Simulation summary

Task: estimate the PBEsol+DMFT at 600 K with a fixed double counting, paramagnetic result for orthorhombic Al6 Fe6 Y1 (Immm, orthorhombic) (double counting: fixed, kelvin: 600).
Answer: charge gap of the paramagnetic DMFT solution 0.0 eV, largest dynamically screened local magnetic moment along a single axis in the paramagnetic phase (DMFT) 1.5 Bohr magnetons and maximum DMFT instantaneous local moment √⟨m_z²⟩ 2.19 Bohr magnetons

Q: What does GW (G0W0 from PBE) give for trigonal N2 Sc1 Y1 (P3m1, trigonal) (at the lattice parameters of YAlN$_2$)?
A: The theoretical energy band gap is 3.74 eV.

Task: estimate the DFT (r2SCAN) result for cubic Be4 Na10 O17 Si4 (P-43m, cubic).
Answer: mean atomic volume 10.9 Å³ per atom

Q: What does DFT (r2SCAN) give for tetragonal Fe8 N1 (I4/mmm, tetragonal)?
A: The mean atomic volume is 11.2 Å³ per atom.

Task: estimate the PBE+SOC result for cubic aluminum antimonide (ε$_{biax}$ = +1.5% in the (001) plane).
Answer: mean atomic volume 30.7 Å³ per atom
Experiment gives unstrained AlSb (F-43m) a volume of 28.86 Å³/atom (diffraction).

Q: What does hybrid DFT (HSE06) give for orthorhombic Au1 Li1 Se1 (Fddd, orthorhombic)?
A: The theoretical smallest direct gap is 2.48 eV and the theoretical SOC-corrected band gap is 2.13 eV.

Task: estimate the hybrid DFT (HSE06) result for tetragonal barium titanate (P4mm, tetragonal).
Answer: theoretical smallest direct gap 3.89 eV, density 6.00 g/cm³ and energy relative to competing phases -26 meV per atom
Experiment gives it a smallest direct gap of 3.05 eV (298 K, optical absorption) and a density of 6.02 g/cm³ (perovskite).

Q: What does G0W0 from r2SCAN give for cubic Ba3 I3 Sb1 (Pm-3m, cubic) (start: r²SCAN)?
A: The minimum direct gap from r²SCAN-based G₀W₀ is 1.97 eV and the r2SCAN-based G0W0 direct–fundamental gap difference is 0.00 eV.